Calculated properties

* ordered Ge0.25Si0.75 in P3m1, biaxial ε∥ = -2.4%, (0001) plane: WC calculated direct gap Eg,dir 0.941 eV
* β-Al2TiO5 in Cmcm, +2.4% biaxial strain in the (001) plane, other dimensions held: HSE06 calculated direct gap Eg,dir 4.843 eV
* gallium nitride GaN, biaxial ε∥ = +2%, (10-10) plane: PBE0 calculated direct gap Eg,dir 3.559 eV, energy relative to the unstrained structure 11.26 meV/atom, avg. in-plane stress (+ = tension) 7.825 GPa; vs measured: unstrained GaN (P63mc): band gap 3.36 eV (300 K, direct)
* ordered Mg0.5Hg0.5Se in I-42d, uniaxial strain ε = -1% along [001]: DD-r2SCANH calculated direct gap Eg,dir 1.986 eV
* chromium silicide CrSi2 in Fddd, +3% biaxial strain in (001), no Poisson relaxation: revM06 calculated direct gap Eg,dir 2.396 eV, energy relative to the unstrained structure 29.10 meV/atom, avg. in-plane stress (+ = tension) 12.94 GPa; vs measured: unstrained CrSi2 (P6222): smallest direct gap 0.67 eV (optical absorption)
* CN in Pnnm, at 4 GPa: HSE12s calculated direct gap Eg,dir 6.466 eV, hole effective mass (harmonic mean over directions) 0.601 m_0
* BaHN in I4mm: DD-RSH-CAM calculated direct gap Eg,dir 3.531 eV
* Ga4S4TeSe in Imm2, lattice parameters set to Al4S4TeSe values: HISS calculated direct gap Eg,dir 3.436 eV
* BaCF in C2/m, +1.5% shear strain between [100] and [010]: HSE06 calculated direct gap Eg,dir 4.777 eV, energy relative to the unstrained structure 0.326 meV/atom, stress in shear 0.313 GPa
* lead cadmium telluride Pb2CdTe3 in Immm, (001) surface, 6.6 Å thick film: HISS calculated direct gap Eg,dir 0.445 eV
* Cu2SnS2Te in Imm2: GW (G0W0 from HSE06) calculated direct gap Eg,dir 0.545 eV
* tetragonal Cu2CdGeSe4, uniaxial strain ε = +1.6% along [100]: HSE06 calculated direct gap Eg,dir 0.837 eV; vs measured: unstrained Cu2CdGeSe4 (I-42m): band gap 1.29 eV (300 K)
* sodium lithium arsenide Na2LiAs in P6_3/mmc: HSEsol calculated direct gap Eg,dir 1.078 eV
* C2N4O4S3 in C2/c: revPBE0 calculated direct gap Eg,dir 3.382 eV
* C20H14N2 in P-1, under an applied pressure of 2 GPa: r2SCAN+D3(BJ) calculated direct gap Eg,dir 2.194 eV
* CaTlSeCl in R3m: r2SCAN calculated direct gap Eg,dir 3.181 eV
* ordered ZnSe0.125Te0.875 in Pmm2: TPSSh calculated direct gap Eg,dir 1.805 eV, median optical transition energy 5.234 eV
* InSbS4 in P2/m, atomically thin sheet, thickness 1 layer: GLLB-SC calculated direct gap Eg,dir 1.693 eV
* tungsten tin sulfide W2SnS6 in P3m1, -3% biaxial strain in (0001), no Poisson relaxation: HSE06+D3(BJ) calculated direct gap Eg,dir 1.732 eV
* 2H-YCuO2 in P6_3/mmc, biaxial ε∥ = +1.6%, (10-10) plane: PBE0 calculated direct gap Eg,dir 4.880 eV
* YAgSe2 in C2/m: LAK calculated direct gap Eg,dir 2.304 eV
* ordered Cd0.25Zn0.75Se in R3m: CAM-B3LYP calculated direct gap Eg,dir 4.344 eV; vs measured: Cd0.25Zn0.75Se (alloy, F-43m): band gap 2.46 eV (film, 15 K, photoluminescence)
* GaAl2PSb2 in P3m1: HSE06 calculated direct gap Eg,dir 0.215 eV
* Na2LiWO3F3 in R3: HSE06 calculated direct gap Eg,dir 6.333 eV